DFT results

AlCo5 in P4/mmm
functional: PBEsol+DMFT
largest lasting moment of a d shell in the paramagnet: 1.186 μB
largest instantaneous moment of a d shell: 1.721 μB
mass enhancement of the quasiparticles: 3.223

Ag2InGaTe4 in I-42m, at 300 K
functional: r²SCAN+rVV10
frequency below which heat is carried (50%): 24 cm-1
frequency below which heat is carried (90%): 71 cm-1

Zn2P2Se6 in R-3, holes
functional: r²SCAN + SOC
highest power factor over relaxation time (300 K): 16 ×10¹⁰ W/(m K² s)
highest power factor over relaxation time (600 K): 28 ×10¹⁰ W/(m K² s)
highest power factor over relaxation time (900 K): 36 ×10¹⁰ W/(m K² s)

Heusler AlCo2Ti in Fm-3m
functional: DFT (r2SCAN)
lattice constant a: 5.799 Å
observed: a = 5.85 Å (powder X-ray diffraction)